{"formula": "Pt₃RhTe₈", "sg": "C2/m", "xc": "r²SCAN+rVV10", "E_f [eV atom⁻¹]": -0.5}
{"formula": "Sc2OCl3", "sg": "C2/m", "xc": "r²SCAN+rVV10", "energy above hull (E_hull) [meV atom⁻¹]": 15, "cohesive energy (E_coh) [eV atom⁻¹]": 5.34, "mass density [g cm⁻³]": 3.03}
{"formula": "Fe2V4O13", "sg": "P21/c", "xc": "r²SCAN+U, with HSE06's ε∞", "highest Γ-point phonon frequency including LO–TO splitting [cm-1]": 1046, "maximum principal refractive index n_max": 2.06}
{"formula": "Ni₂Rh₃", "sg": "C2/m", "xc": "r²SCAN", "Vzz at the Ni nucleus [×10²¹ V/m²]": 0.72, "EFG asymmetry (Ni)": 0.84, "magnitude of the Ni quadrupole coupling constant [MHz]": 2.81, "highest nuclear quadrupole resonance frequency of nickel [MHz]": 1.56}
{"formula": "InMnP", "sg": "P4/nmm", "xc": "MACE-MPA-0 (machine-learned potential)", "remark": "without LO-TO splitting", "highest Γ-point phonon frequency [cm-1]": 302}
{"formula": "MnFeCl₄", "sg": "C2/m", "xc": "HSE", "maximum absolute site-projected moment within Mn spheres [μB]": 4.49, "maximum absolute site-projected moment within Fe spheres [μB]": 3.63}
{"formula": "Co₂Ni", "sg": "I4/mmm", "case": "(110) surface plane, film 8.6 angstroms in thickness", "xc": "r²SCAN", "remark": "doubtful: it includes the strain energy of another functional's geometry", "surface energy γ [J m-2]": 2.4}
{"formula": "VSe2", "sg": "Cmce", "case": "sheet, 4 layers", "xc": "r²SCAN+D3(BJ)", "largest on-site spin moment [μB]": 1.107}
{"formula": "Fm-3m Na2S(111) on F-43m CdS(110)", "xc": "r²SCAN+rVV10", "work of separation [J m-2]": 0.529, "minimum interfacial distance [Å]": 2.50, "interfacial dipole energy [eV]": -2.36}
{"formula": "K2ScAlF4Cl4", "sg": "I4/mmm", "xc": "HSE", "E_f [eV atom⁻¹]": -2.9}
{"formula": "ZrTiCoPd", "sg": "P4mm", "xc": "r²SCAN", "free-carrier plasma energy without interband screening [eV]": 3.99, "minimum principal-axis bare plasma energy ħω_p,min [eV]": 2.49, "lowest plasmon energy [eV]": 12.75, "plasmonic quality factor −ε1/ε2 at 633 nm": 0.09, "solar absorptivity of the opaque material [%]": 41, "luminous transmittance of a 10 nm thick film [%]": 28}
{"formula": "AlSi₂P", "sg": "I4̄2d", "case": "(101) surface plane", "xc": "r²SCAN", "surface energy γ [J m-2]": 1.0}
{"formula": "W3MoO12", "sg": "Pmmm", "xc": "vdW-DF", "E_f [eV atom⁻¹]": -2.3}
{"formula": "CuCoTeO6", "sg": "Pc", "xc": "r²SCAN+U and HSE06", "maximum thickness-shear electromechanical coupling coefficient k² [%]": 0.2, "maximum clamped-film piezoelectric constant e31,f [C/m²]": 0.28, "largest energy harvesting figure of merit e31,f²/ε [GPa]": 0.7}
{"formula": "ordered Mg₀.₇₅Cd₀.₁₂₅Zn₀.₁₂₅O", "sg": "P4/mmm", "case": "vanadium incorporated on the Mg sublattice, 1b site (0, 0, 0.5)", "xc": "r²SCAN with HSE06 band edges", "no. of unpaired electrons for defect charge +2": 1, "no. of unpaired electrons for defect charge +1": 2, "no. of unpaired electrons for defect charge 0": 3}
{"formula": "amorphous Si79N11H10 at 2.283 g/cm³", "xc": "r²SCAN+rVV10", "remark": "a learned potential made the glass", "amorphous limit of thermal conductivity (Cahill–Pohl) at 300 K [W/(m K)]": 1.1, "Cahill minimum lattice thermal conductivity κ_min at high temperature [W/(m K)]": 1.4, "longitudinal speed of sound [km/s]": 7.65, "shear wave speed [km/s]": 4.42}
{"formula": "Ba₂LaInS₅", "sg": "Cmc2₁", "xc": "r²SCAN+rVV10 and r²SCAN", "remark": "signs depend on the cell's orientation", "piezoelectric charge coefficient d15 [pC/N]": 1.5, "piezoelectric charge coefficient d24 [pC/N]": 15.8, "piezoelectric charge coefficient d31 [pC/N]": -2.4, "piezoelectric charge coefficient d32 [pC/N]": 19.8, "piezoelectric charge coefficient d33 [pC/N]": -9.4}
{"formula": "RhRuF6", "sg": "R-3", "xc": "r²SCAN", "Vzz at the F nucleus [×10²¹ V/m²]": 16.6, "EFG asymmetry (F)": 0.49}
{"formula": "BaHfRuO₆", "sg": "P312", "xc": "r²SCAN", "V/N [Å³/atom]": 16}
{"formula": "Cs₂PuSe₂Cl₂", "sg": "I4/mmm", "xc": "r²SCAN+rVV10", "saturation magnetisation μ_0M_s [T]": 0.18, "electron spin polarisation at εF [%]": 96}
{"formula": "Ca₁₁(CN₂)₂N₆", "sg": "P4₂/mnm", "xc": "HSE", "theoretical VBM–CBM gap [eV]": 1.6}
{"formula": "CdBeZn₂O₄", "sg": "I4̄2m", "xc": "SevenNet-l3i5 (machine-learned potential)", "V/N [Å³/atom]": 12}
{"formula": "amorphous La₀.₄₃Al₀.₃₇Hf₀.₂Ox", "xc": "r²SCAN+rVV10", "remark": "a learned potential made the glass", "ρ [g cm⁻³]": 5.914, "modulus of elasticity in tension [GPa]": 92.646, "cation coordination number (mean)": 5.749, "mean bond length [Å]": 2.219, "formation energy per atom [eV atom⁻¹]": -3.570}
{"formula": "ordered InP₀.₂As₀.₈", "sg": "I4/mmm", "xc": "r²SCAN", "near-Fermi-level density of states (DOS, window half-width ≈ 0.2 eV) [states/eV per atom]": 0.499}
{"formula": "La₂HfN₂Se₂", "sg": "I4/mmm", "case": "p-type carriers", "xc": "r²SCAN + SOC", "remark": "The undoped crystal's own electrons and holes change the coefficient by 10 μV/K or more up to 10¹⁸ per cm³ at 900 K, and the second set's often at heavier doping and lower temperature too. Those values hang on the gap, and on giving electrons and holes the same relaxation time. r2SCAN usually makes a gap too narrow. HSE06 gives these bands a gap of 1.59 eV", "Seebeck coefficient (1e+18 cm⁻³ doping, 900 K) [μV/K]": 555, "Seebeck coefficient (1e+19 cm⁻³ doping, 900 K) [μV/K]": 379, "Seebeck coefficient (1e+20 cm⁻³ doping, 900 K) [μV/K]": 200, "Seebeck coefficient (1e+21 cm⁻³ doping, 900 K) [μV/K]": 79}
{"formula": "Mn₂Pt", "sg": "Immm", "xc": "r²SCAN", "mass density [g cm⁻³]": 11.50, "energy relative to competing phases [meV atom⁻¹]": -3, "cohesive energy (E_coh) [eV atom⁻¹]": 4.62, "N(EF) [per eV per atom]": 0.40}
{"formula": "Fe₃Ni₄Pt", "sg": "Pmma", "xc": "r²SCAN", "mean Bader atomic volume of iron [Å³]": 10.6, "mean Bader atomic volume of nickel [Å³]": 11.2, "mean Bader atomic volume of platinum [Å³]": 17.0}
{"formula": "orthorhombic perovskite SrHfO₃", "sg": "Pnma", "xc": "HSE", "theoretical lowest direct bandgap [eV]": 5.86, "mass density [g cm⁻³]": 7.64, "energy relative to competing phases [meV atom⁻¹]": -46, "experimental value": "density 7.6 g/cm³ (orthorhombic perovskite); SrHfO3 (Pnma): band gap 6.1 eV (film, spectroscopic ellipsometry)"}
{"formula": "La₆Pd₁₃Cd₄", "sg": "Im3̄m", "xc": "r²SCAN", "compression modulus [GPa]": 98}
{"formula": "NdNi₂Al₅", "sg": "Immm", "xc": "GGA-PBEsol", "V/N [Å³/atom]": 16}
{"formula": "LaHg₃Al", "sg": "I4mm", "xc": "r²SCAN", "minimum optical phonon frequency ω_min at the Γ point (imaginary modes negative) [cm-1]": 33.87}
{"formula": "LiCaPb", "sg": "P-6m2", "xc": "r²SCAN", "mass density [g cm⁻³]": 5.47, "energy relative to competing phases [meV atom⁻¹]": -23, "cohesive energy (E_coh) [eV atom⁻¹]": 2.76, "N(EF) [per eV per atom]": 0.33}